Q: What does SCAN give for chalcopyrite copper gallium disulfide?
A: The isotropic shear modulus is 40.9 GPa, the isotropic Young's modulus is 106 GPa, the isotropic Poisson's ratio is 0.299, the elastic constant C11 is 122 GPa, the elastic constant C12 is 70.3 GPa and the elastic constant C13 is 71.1 GPa.

Task: estimate the r²SCANh result for NdScO3 (Pnma).
Answer: isotropic shear modulus 90.8 GPa, isotropic Young's modulus 233 GPa, isotropic Poisson's ratio 0.282, elastic constant C11 295 GPa, elastic constant C12 118 GPa and elastic constant C13 133 GPa

Q: What does r²SCAN0 give for K2Zn(CN)4 (Fd-3m)?
A: The isotropic shear modulus is 4.52 GPa, the isotropic Young's modulus is 12.6 GPa, the isotropic Poisson's ratio is 0.391, the elastic constant C11 is 27.4 GPa, the elastic constant C12 is 15.2 GPa and the elastic constant C13 is 15.2 GPa.

Q: What does vdW-DF2 give for skutterudite rhodium triarsenide?
A: The isotropic shear modulus is 58.2 GPa, the isotropic Young's modulus is 142 GPa, the isotropic Poisson's ratio is 0.217, the elastic constant C11 is 166 GPa, the elastic constant C12 is 41.9 GPa and the elastic constant C13 is 41.9 GPa.

Task: estimate the B3LYP result for L12 CoPt3.
Answer: isotropic shear modulus 66.2 GPa, isotropic Young's modulus 178 GPa, isotropic Poisson's ratio 0.340, elastic constant C11 242 GPa, elastic constant C12 156 GPa and elastic constant C13 156 GPa
Experiment gives it a C11 of 297 GPa (L12 ordered (Cu3Au type), single crystal, 300 K, inelastic neutron scattering).

Task: estimate the r²SCAN+D3 result for Ca3Cr2O12Si3 garnet.
Answer: isotropic shear modulus 97.2 GPa, isotropic Young's modulus 244 GPa, isotropic Poisson's ratio 0.254, elastic constant C11 318 GPa, elastic constant C12 89.4 GPa and elastic constant C13 89.4 GPa
Experimentally, Ca3Cr2O12Si3 (Ia-3d) has a shear modulus of 92 GPa (uvarovite garnet), a C11 of 304 GPa (uvarovite, garnet, single crystal, 298 K) and a C12 of 91 GPa (uvarovite, garnet, single crystal, 298 K).

Q: What does r²SCAN+D4 give for rock-salt CsH (Fm-3m)?
A: The isotropic shear modulus is 6.91 GPa, the isotropic Young's modulus is 16.9 GPa, the isotropic Poisson's ratio is 0.221, the elastic constant C11 is 26.9 GPa, the elastic constant C12 is 1.6 GPa and the elastic constant C13 is 1.6 GPa.

Q: What does RPBE give for honeycomb lithium iridate?
A: The isotropic shear modulus is 52.4 GPa, the isotropic Young's modulus is 136 GPa, the isotropic Poisson's ratio is 0.295, the elastic constant C11 is 213 GPa, the elastic constant C12 is 78.1 GPa and the elastic constant C13 is 66.1 GPa.

Q: What does optB86b-vdW give for dithallium dicadmium sulfate (Tl2Cd2(SO4)3) (P2_13)?
A: The isotropic shear modulus is 20.4 GPa, the isotropic Young's modulus is 51.4 GPa, the isotropic Poisson's ratio is 0.263, the elastic constant C11 is 65.4 GPa, the elastic constant C12 is 21.6 GPa and the elastic constant C13 is 21.6 GPa.
In experiments on it, the C11 is 78 GPa (I (cubic), single crystal, Brillouin scattering) and the C12 is 30.6 GPa (I (cubic), single crystal, Brillouin scattering).

Q: What does r²SCAN+D4 give for siderite (ferrous carbonate) (R-3c)?
A: The isotropic shear modulus is 47.7 GPa, the isotropic Young's modulus is 127 GPa, the isotropic Poisson's ratio is 0.334, the elastic constant C11 is 233 GPa, the elastic constant C12 is 123 GPa and the elastic constant C13 is 85.2 GPa.
Experiment gives FeCO3 (R-3c) a shear modulus of 51 GPa (siderite, isotropic polycrystalline average), a Poisson's ratio of 0.32 (siderite, isotropic polycrystal average), a C11 of 229 GPa (by Brillouin spectroscopy), a C12 of 112 GPa (by Brillouin spectroscopy) and a C13 of 75 GPa (by Brillouin spectroscopy). Experiment gives FeCO3 (siderite, R-3c) a Young's modulus of 125 GPa (film, 298 K, average, polycrystalline corrosion scale grown on carbon steel, Vickers micro-indentation).

Task: estimate the MS2 result for mullite-type Bi2Ga4O9.
Answer: isotropic shear modulus 52.6 GPa, isotropic Young's modulus 133 GPa, isotropic Poisson's ratio 0.269, elastic constant C11 130 GPa, elastic constant C12 70.6 GPa and elastic constant C13 57.4 GPa